{"compound": "TaP", "space_group": "I41md", "system": "-1.6% biaxial strain in the (001) plane", "method": "r2SCAN", "minimum optical phonon frequency ω_min at the Γ point (imaginary modes negative) [cm⁻¹]": 144.3}
{"compound": "ZrNi2Si2", "space_group": "I4/mmm, No. 139", "system": "substitutional Co on the Ni site, 1 out of 10", "method": "PBEsol", "electronic density of states near the Fermi level (within about 0.4 eV) [states/eV per atom]": 0.626, "degree of spin polarisation around E_F [%]": -0.55, "total spin moment per cell [μB]": 0.264, "max. atomic spin moment m_s [μB]": 0.129}
{"compound": "CuZnHgBO4", "space_group": "I-4, No. 82", "method": "r2SCAN", "minimum optical phonon frequency ω_min at the Γ point (imaginary modes negative) [cm⁻¹]": -57.29}
{"compound": "ZrTa2WC4", "space_group": "C2/m, No. 12", "method": "PET-OMat-S (machine-learned potential)", "compression modulus [GPa]": 300}
{"compound": "C10H10F6O", "space_group": "P-1", "method": "HSE06", "theoretical minimum direct energy gap [eV]": 5.52, "theoretical E_gap with SO coupling [eV]": 5.42}
{"compound": "Mg2ScTaO6", "space_group": "R3, No. 146", "method": "MACE-MPA-0 (machine-learned potential)", "enthalpy of formation [eV/atom]": -3.2}
{"compound": "La2SeO5", "space_group": "Aem2, No. 39", "method": "PBEsol", "atomic volume [A^3/atom]": 16}
{"compound": "ScAu2Sb", "space_group": "P4/mmm, No. 123", "system": "Sb-121 Mossbauer data", "method": "r2SCAN", "isomer shift (IS) at the Sb site relative to InSb [mm/s]": -0.83, "Mössbauer quadrupole coupling of antimony [mm/s]": -18.45, "main component V_zz of the EFG tensor at Sb [×10²¹ V/m²]": 42.1, "asymmetry parameter of the electric field gradient at Sb": 0.00}
{"compound": "ZrPdAs2", "space_group": "P4/nmm", "method": "r2SCAN", "unscreened Drude ħω_p [eV]": 4.61, "lowest principal unscreened plasma frequency [eV]": 3.05, "first (lowest) plasmon energy [eV]": 18.19, "−ε′/ε″ (633 nm)": 0.25, "percentage of solar radiation absorbed by an opaque slab [%]": 37, "visible light transmittance of a 10 nm film [%]": 22}
{"compound": "MgGa2S4", "space_group": "P-42m", "method": "SOGGA", "minimum optical phonon frequency ω_min at the Γ point (imaginary modes negative) [cm⁻¹]": 96.34, "mean high-frequency relative permittivity": 5.474, "long-wavelength refractive index n_∞ averaged over polarisation directions": 2.340, "n_e − n_o": -0.122}
{"compound": "TaTi4Nb4", "space_group": "Fmm2, No. 42", "method": "MS-B86bl", "electronic density of states near the Fermi level (within about 0.4 eV) [states/eV per atom]": 1.556}
{"compound": "Mg5Zr", "space_group": "C2/m, No. 12", "method": "r2SCAN", "imaginary part of the dielectric constant due to interband transitions at 3 eV": 12, "imaginary part of the dielectric constant due to interband transitions at 5 eV": 1.9}
{"compound": "RbK4CuO2Se", "space_group": "P4/mmm, No. 123", "method": "r2SCAN+rVV10", "atomic volume [A^3/atom]": 27}
{"compound": "PbZn3TeSeS2", "space_group": "Pm, No. 6", "method": "MACE-MPA-0 (machine-learned potential)", "isotropic shear modulus μ (Hill approximation) [GPa]": 12.24, "polycrystalline Young's modulus (Hill) [GPa]": 33.20, "maximum zone-centre phonon frequency ω_max of the modelled cell [cm⁻¹]": 269.1, "E_mix (ref. PbZn3TeSe3 and PbZn3TeS3, both Pm) [meV/atom]": 12.89, "Poisson's ratio (Hill)": 0.356, "longitudinal sound velocity v_l (polycrystalline) [km/s]": 3.207}
{"compound": "BaMgIn", "space_group": "P4/nmm", "method": "r2SCAN", "perceptual lightness L*": 77, "CIE a*": 0.00, "b*": 7, "CIELAB chroma C*": 7}
{"compound": "Sr2CaAs2", "space_group": "Ibam, No. 72", "system": "mobile electrons", "method": "HSE06+SOC", "peak relaxation-time-normalized power factor at 300 K [×10¹⁰ W/(m K² s)]": 5.4, "peak relaxation-time-normalized power factor at 600 K [×10¹⁰ W/(m K² s)]": 17, "peak relaxation-time-normalized power factor at 900 K [×10¹⁰ W/(m K² s)]": 29}
{"compound": "Cu6CoGeS8", "space_group": "F-43m", "method": "r2SCAN", "copper 3d density of states at the Fermi energy per eV per copper atom": 0.56, "cobalt 3d density of states at the Fermi energy per eV per cobalt atom": 0.98, "germanium 4s density of states at the Fermi energy per eV per germanium atom": 0.005, "germanium 4p density of states at the Fermi energy per eV per germanium atom": 0.024, "sulfur 3p density of states at the Fermi energy per eV per sulfur atom": 0.58}
{"compound": "YTiPt6", "space_group": "P4/mmm, No. 123", "system": "neutral Ti vacancy, vs. pure elements, 32 atoms/cell", "method": "PBEsol", "formation energy [eV]": 4.7}
{"compound": "Cu2MnGeTe2S2", "space_group": "C2", "method": "r2SCAN shifted to the HSE06 gap", "n(0)": 3.09, "high-frequency dielectric constant": 9.55, "index of refraction n for 589 nm light": 3.46, "birefringence Δn at long wavelengths": 0.189, "birefringence at a wavelength of 589 nm": 0.411, "direct absorption edge (α = 1 μm⁻¹) [eV]": 1.32}
{"compound": "UMn4Al8", "space_group": "I4/mmm, No. 139", "method": "r2SCAN", "maximum magnetic moment on an individual atom [μB]": 2.86, "spontaneous magnetization [T]": 0.46, "magnitude of the spin polarization at the Fermi level [%]": 36, "energy of the lowest non-ferromagnetic order relative to the ferromagnetic state [meV per magnetic atom]": -58}
{"compound": "Zn2TiON2", "space_group": "P6_3mc, No. 186", "system": "(10-10)-oriented surface", "method": "r2SCAN", "remark": "on (10−10), C next to Ti, H to N and Ti", "DFT-r2SCAN reaction barrier for CH4 dissociation starting from the free molecule and clean surface [eV]": 0.16, "kinetic barrier to dissociation of surface-bound CH4 with the r2SCAN meta-GGA [eV]": 0.66, "TS energy for CH4 bond scission calculated with the r2SCAN meta-GGA [eV]": 0.16}
{"compound": "C14H11ClN2O", "space_group": "P-1, No. 2", "method": "r2SCAN+rVV10 shifted to the HSE06 gap", "n(0)": 1.82, "high-frequency dielectric constant": 3.32, "index of refraction n for 589 nm light": 1.88, "birefringence Δn at long wavelengths": 0.239, "birefringence at a wavelength of 589 nm": 0.279, "ν_d": 20}
{"compound": "ordered AlSi0.5Ge0.5Te3", "space_group": "Cm, No. 8", "method": "rVV10", "theoretical E_g [eV]": 0.9}
{"compound": "RuCo5Al6", "space_group": "C2/m", "system": "Ir substituting for Co (site 1 of 3), 1 in 15", "method": "BEEF-vdW", "remark": "doubtful: it includes the strain energy of another functional's geometry", "ΔE_sub [eV]": -0.7}
{"compound": "VGaF6", "space_group": "R-3, No. 148", "system": "biaxially strained by +1.5% in the (0001) plane", "method": "LDA", "remark": "doubtful: it relaxed to a cell whose proportions differ from the given one's by over 8%; without LO-TO splitting", "ω_max(Γ) [cm⁻¹]": 618}
{"compound": "ilmenite CoMnO3", "method": "PBEsol+U", "highest polar LO phonon frequency [cm⁻¹]": 651}
{"compound": "cadmium sulfide", "space_group": "P6_3mc, No. 186", "method": "r2SCAN", "atomic volume [A^3/atom]": 25, "experiment": "CdS (F-43m): volume 24.81 Å³/atom (diffraction)"}
{"compound": "Sr4CuZnW2O12", "space_group": "P4/m, No. 83", "method": "r2SCAN", "enthalpy of formation [eV/atom]": -2.6}
{"compound": "Fe4PdPt5", "space_group": "P4/mmm", "method": "r2SCAN", "d ln M/d ln V": 0.42, "bulk modulus under hydrostatic loading [GPa]": 216}
{"compound": "MgAlB4", "space_group": "P6/mmm, No. 191", "system": "substitutional Ag on the Mg site, 1 out of 4", "method": "HSE06", "remark": "doubtful: it includes the strain energy of another functional's geometry", "ΔE_sub [eV]": 2.1}
{"compound": "Sr2NiPt4Si3", "space_group": "P-4m2", "method": "r2SCAN", "main component V_zz of the EFG tensor at Sr [×10²¹ V/m²]": 1.55, "asymmetry parameter of the electric field gradient at Sr": 0.42, "absolute value of eQV_zz/h at the strontium nucleus [MHz]": 11.4, "highest nuclear quadrupole resonance frequency of strontium [MHz]": 1.87, "main component V_zz of the EFG tensor at Ni [×10²¹ V/m²]": -3.23, "asymmetry parameter of the electric field gradient at Ni": 0.53}
{"compound": "Y2FeAu", "space_group": "P4/mmm, No. 123", "method": "WC", "remark": "doubtful", "magnetic moment per atom [μB per atom]": 0.3}